Calculated properties

| Compound | Space group | Method | Result | experiment |
|---|---|---|---|---|
| SrCa2Pd8Pt | R-3m | r²SCAN | E_above_hull 0.0 meV/atom; atomization energy per atom 4.32 eV/atom; electronic DOS g(EF) 0.67 per eV per atom; unenhanced Sommerfeld coefficient γ 18.8 mJ/(mol K²); mass density 9.05 g cm⁻³; formation energy with SOC -0.611 eV/atom | - |
| Sc2AgGa9 | P4/mmm | r²SCAN | E_above_hull 76 meV/atom; atomization energy per atom 3.31 eV/atom; electronic DOS g(EF) 0.35 per eV per atom; unenhanced Sommerfeld coefficient γ 10.0 mJ/(mol K²); mass density 6.67 g cm⁻³ | - |
| SrAu12 | I4/mmm | r²SCAN | E_above_hull 12 meV/atom; atomization energy per atom 3.51 eV/atom; electronic DOS g(EF) 0.22 per eV per atom; unenhanced Sommerfeld coefficient γ 6.9 mJ/(mol K²); mass density 16.12 g cm⁻³; formation energy with SOC -0.209 eV/atom | - |
| body-centered cubic gold (Au) | - | r²SCAN | E_above_hull 20 meV/atom; atomization energy per atom 3.40 eV/atom; electronic DOS g(EF) 0.27 per eV per atom; unenhanced Sommerfeld coefficient γ 0.63 mJ/(mol K²); mass density 18.56 g cm⁻³; formation energy with SOC 0.021 eV/atom | Au (Fm-3m): cohesive energy 3.82 eV per atom (298 K), Sommerfeld coefficient 0.729 mJ/(mol K²) (critically evaluated literature value), density 19.3 g/cm³ (pure) |
| ScZrAs2 | I41/amd | r²SCAN | E_above_hull 12 meV/atom; atomization energy per atom 5.32 eV/atom; electronic DOS g(EF) 0.40 per eV per atom; unenhanced Sommerfeld coefficient γ 3.76 mJ/(mol K²); mass density 5.84 g cm⁻³ | - |
| Y5Ir2Sb | I4/mcm | r²SCAN | E_above_hull 34 meV/atom; atomization energy per atom 5.58 eV/atom; electronic DOS g(EF) 0.83 per eV per atom; unenhanced Sommerfeld coefficient γ 15.60 mJ/(mol K²); mass density 7.78 g cm⁻³; formation energy with SOC -0.906 eV/atom | - |
| lanthanum monosulfide (LaS) | P63/mmc | r²SCAN+rVV10 | E_above_hull 65 meV/atom; atomization energy per atom 6.05 eV/atom; electronic DOS g(EF) 0.20 per eV per atom; unenhanced Sommerfeld coefficient γ 0.92 mJ/(mol K²); mass density 5.55 g cm⁻³ | LaS (Fm-3m): cohesive energy 281 kcal/mol, or 6.093 eV per atom (298 K), Sommerfeld coefficient 3.28 mJ/(mol K²); LaS (cubic, Fm-3m): density 5.61 g/cm³ (298 K) |
| Zr3AuC2 | P63/mmc | r²SCAN | E_above_hull 19 meV/atom; atomization energy per atom 6.82 eV/atom; electronic DOS g(EF) 0.52 per eV per atom; unenhanced Sommerfeld coefficient γ 7.32 mJ/(mol K²); mass density 8.71 g cm⁻³; formation energy with SOC -0.879 eV/atom | - |
| Hf4Ni2Ga5 | P2/m | r²SCAN | E_above_hull 108 meV/atom; atomization energy per atom 4.96 eV/atom; electronic DOS g(EF) 0.43 per eV per atom; unenhanced Sommerfeld coefficient γ 11.2 mJ/(mol K²); mass density 10.61 g cm⁻³; formation energy with SOC -0.515 eV/atom | - |
| Y2Co2Zn15 | R-3m | r²SCAN | E_above_hull 43 meV/atom; atomization energy per atom 2.32 eV/atom; electronic DOS g(EF) 0.32 per eV per atom; unenhanced Sommerfeld coefficient γ 14.2 mJ/(mol K²); mass density 7.40 g cm⁻³ | - |
| Sr2AuSn3 | Cm | r²SCAN | E_above_hull 86 meV/atom; atomization energy per atom 3.42 eV/atom; electronic DOS g(EF) 0.51 per eV per atom; unenhanced Sommerfeld coefficient γ 7.26 mJ/(mol K²); mass density 7.08 g cm⁻³; formation energy with SOC -0.628 eV/atom | - |
| Ba2YHfO6 | Fm-3m | r²SCAN | E_above_hull 88 meV/atom; atomization energy per atom 6.47 eV/atom; electronic DOS g(EF) 0.53 per eV per atom; unenhanced Sommerfeld coefficient γ 12.5 mJ/(mol K²); mass density 6.67 g cm⁻³; formation energy with SOC -3.307 eV/atom | - |
| Zn2Ga3Al2 | Immm | r²SCAN | E_above_hull 100 meV/atom; atomization energy per atom 2.56 eV/atom; electronic DOS g(EF) 0.30 per eV per atom; unenhanced Sommerfeld coefficient γ 4.90 mJ/(mol K²); mass density 5.44 g cm⁻³ | - |
| Zr6MoCo5 | Cmmm | r²SCAN | E_above_hull 35 meV/atom; atomization energy per atom 5.53 eV/atom; electronic DOS g(EF) 0.60 per eV per atom; unenhanced Sommerfeld coefficient γ 16.8 mJ/(mol K²); mass density 7.71 g cm⁻³ | - |
| La4RuSn8 | Pmm2 | r²SCAN | E_above_hull 54 meV/atom; atomization energy per atom 4.36 eV/atom; electronic DOS g(EF) 0.64 per eV per atom; unenhanced Sommerfeld coefficient γ 19.6 mJ/(mol K²); mass density 7.20 g cm⁻³; formation energy with SOC -0.660 eV/atom | - |
| Pt5Ag4 | I4/mmm | r²SCAN | E_above_hull 73 meV/atom; atomization energy per atom 4.43 eV/atom; electronic DOS g(EF) 0.44 per eV per atom; unenhanced Sommerfeld coefficient γ 9.27 mJ/(mol K²); mass density 16.25 g cm⁻³; formation energy with SOC 0.015 eV/atom | - |
| YZrRuIr | P4mm | r²SCAN | E_above_hull 41 meV/atom; atomization energy per atom 6.56 eV/atom; electronic DOS g(EF) 0.27 per eV per atom; unenhanced Sommerfeld coefficient γ 2.52 mJ/(mol K²); mass density 10.51 g cm⁻³; formation energy with SOC -0.740 eV/atom | - |
| LaY4 | Cmmm | r²SCAN | E_above_hull 53 meV/atom; atomization energy per atom 4.03 eV/atom; electronic DOS g(EF) 1.19 per eV per atom; unenhanced Sommerfeld coefficient γ 14.00 mJ/(mol K²); mass density 4.78 g cm⁻³ | - |
| Dy2Ru3Ga9 | Cmcm | r²SCAN | E_above_hull 0.0 meV/atom; electronic DOS g(EF) 0.43 per eV per atom; unenhanced Sommerfeld coefficient γ 14.1 mJ/(mol K²); mass density 9.03 g cm⁻³ | - |
| AgSnSb | F-43m | r²SCAN+rVV10 | E_above_hull 132 meV/atom; atomization energy per atom 3.02 eV/atom; electronic DOS g(EF) 0.22 per eV per atom; unenhanced Sommerfeld coefficient γ 1.59 mJ/(mol K²); mass density 7.46 g cm⁻³; formation energy with SOC 0.126 eV/atom | - |
| strontium (Sr) | R-3m | r²SCAN | E_above_hull 0.0 meV/atom; atomization energy per atom 1.82 eV/atom; electronic DOS g(EF) 0.99 per eV per atom; unenhanced Sommerfeld coefficient γ 2.34 mJ/(mol K²); mass density 2.57 g cm⁻³ | Sr (Fm-3m): cohesive energy 164 kJ/mol (0 K), Sommerfeld coefficient 3.6 mJ/(mol K²) (from the heat capacity); Sr (fcc, Fm-3m): density 2.64 g/cm³ (293.15 K) |
| Rb3Fe2Cl8 | C2/m | r²SCAN+U+rVV10 | E_above_hull 41 meV/atom; electronic DOS g(EF) 0.74 per eV per atom; unenhanced Sommerfeld coefficient γ 22.6 mJ/(mol K²); mass density 2.81 g cm⁻³ | - |
| NpS4Cl4 | C2/m | r²SCAN+rVV10 | E_above_hull 62 meV/atom; atomization energy per atom 3.65 eV/atom; electronic DOS g(EF) 0.19 per eV per atom; unenhanced Sommerfeld coefficient γ 4.05 mJ/(mol K²); mass density 3.42 g cm⁻³; formation energy with SOC -1.148 eV/atom | - |
| YTi4Co5 | P4/mmm | r²SCAN | E_above_hull 32 meV/atom; atomization energy per atom 4.97 eV/atom; electronic DOS g(EF) 0.51 per eV per atom; unenhanced Sommerfeld coefficient γ 12.0 mJ/(mol K²); mass density 6.64 g cm⁻³ | - |